Simulation summary

[r2SCAN] Al2OZr3 (P4_132, #213): electrons per atom (filled shells, Zr 4d) = 3.0, band centre from the Fermi level (filled shells, Zr 4d) = -1.89 eV, electrons per atom (filled shells, Al 3p) = 2.3, band centre from the Fermi level (filled shells, Al 3p) = -2.73 eV, electrons per atom (filled shells, O 2p) = 4.8, band centre from the Fermi level (filled shells, O 2p) = -6.58 eV
[r2SCAN] SV4Zr9 (Cmcm, #63): rms displacement along one axis at 298 K (Zr) = 0.097 Å, rms displacement along one axis at 298 K (V) = 0.092 Å, rms displacement along one axis at 298 K (S) = 0.092 Å
[r2SCAN+rVV10] HgGeTe (P3m1), at 300 K (remark: metallic, and in good metals electrons carry most of the heat; the lattice part leaves out scattering by electrons, so may be too high): lattice thermal conductivity = 1.0 W/(m K), isotopically pure lattice thermal conductivity = 1.0 W/(m K), lattice thermal conductivity in 100 nm grains = 0.91 W/(m K), lattice thermal diffusivity = 0.67 mm²/s, isochoric heat capacity = 1.51 MJ/(m³ K), heat capacity weighted anharmonic linewidth percent of frequency = 5.9
[r2SCAN+rVV10] Y3Bi2Te (P-3m1): resistivity times mean free path along worst axis = 32.4 ×10⁻¹⁶ Ω m²
[r2SCAN] CaAu2GaAl (P4/nmm): electrons per atom (filled shells, Al 3p) = 2.6, band centre from the Fermi level (filled shells, Al 3p) = -3.21 eV
[r2SCAN+U] Ba3CoMn2O9 (C2/m, #12): hole mass (along b) = 1.2 m_e, hole mass (along a) = 10 m_e, hole mass (normal to the ab plane) = 42 m_e
[r2SCAN+D3(BJ)] P (Fmmm, #69), at 3 GPa: calculated band gap = 0.00 eV; vs measured: P (black phosphorus) at ambient pressure: band gap 0.3 eV (multilayer)
[r2SCAN] CoNi3 (I4/mmm, #139): width of hyperbolic range = 0.00 eV, mean interband ε2 from 800 to 2500 nm = 38
[r2SCAN] MoNiPt6 (C2/m, #12): states at the Fermi level = 0.81 per eV per atom
[r2SCAN] Cu2InSn (Pmm2, #25): interband ε2 (3 eV) = 7.0, interband ε2 (5 eV) = 5.8
[r2SCAN+U] GaInMo2O8 (P-3m1, #164): hole mass (along c) = 1.7 m_e
[HSE06] CrO4Os (Cmmm, #65): calculated band gap = 0.64 eV
[MACE-MPA-0+D3(BJ) (machine-learned potential)] GaN4ScY2 (C2/m, #12) (remark: without LO-TO splitting): top optical phonon = 600 cm-1
[r2SCAN] Ca3Ni8Ga (R3m): states at the Fermi level = 0.55 per eV per atom
[r2SCAN] chalcopyrite As2MgSi: lattice constant a = 5.917 Å, lattice constant c = 10.69 Å, density = 3.590 g/cm³, mean distance to the nearest neighbour = 2.424 Å, shortest distance from As to its first shell of neighbours = 2.359 Å, longest distance from As to its first shell of neighbours = 2.617 Å; vs measured: a = 5.908, c = 10.6 Å
[r2SCAN+rVV10] Ag2BaS2Se2Sn (C2, #5): energy above hull = 5 meV/atom, cohesive energy = 3.84 eV/atom, density = 5.49 g/cm³, formation energy with spin-orbit coupling = -0.891 eV/atom
[r2SCAN+rVV10] Br6CsNp (C2/c, #15): sizes of spin moments (with spin-orbit coupling, Np) = 2.17 μB, net spin moment (with spin-orbit coupling) = 1.91 μB per formula unit
[r2SCAN] CaF2 (Fm-3m), O on F's site (remark: the host may rearrange around O_F(+1)): transition level above valence band (+1/0) = 0.97 eV
[r2SCAN] FeInY4 (C2/c, #15): calculated band gap = 0.00 eV
[PBEsol+DMFT] CoCuLa2Mg (P4/mmm, #123): largest lasting moment of a d shell in the paramagnet = 0.038 μB, largest instantaneous moment of a d shell = 1.325 μB, mass enhancement of the quasiparticles = 1.047
[MS0] WSi, (101) film, about 11 Å thick, with Ge for the outermost Si: work function = 4.56 eV
[r2SCAN] AgAuCaZn2 (Imm2, #44): states at the Fermi level = 0.35 per eV per atom
[r2SCAN + SOC] tetragonal O3W (P4/nmm, #129) (remark: The undoped crystal's own electrons and holes change the coefficient by 10 μV/K or more up to 10¹⁸ per cm³ at 600 K and up to 10¹⁹ at 900 K, and the second set's often at heavier doping and lower temperature too. Those values, of which some even have their sign reversed, hang on the gap, and on giving electrons and holes the same relaxation time. r2SCAN usually makes a gap too narrow. HSE06 gives these bands a gap of 1.70 eV): undoped conductivity over relaxation time (a, 600 K) = 0.0058 ×10¹⁸ per Ω m s, undoped conductivity over relaxation time (a, 900 K) = 0.16 ×10¹⁸ per Ω m s, undoped conductivity over relaxation time (c, 600 K) = 1e-05 ×10¹⁸ per Ω m s, undoped conductivity over relaxation time (c, 900 K) = 0.00060 ×10¹⁸ per Ω m s
[r2SCAN+rVV10] Rb3K4NaBr8 (R-3m): mean electron mass = 0.39 m_e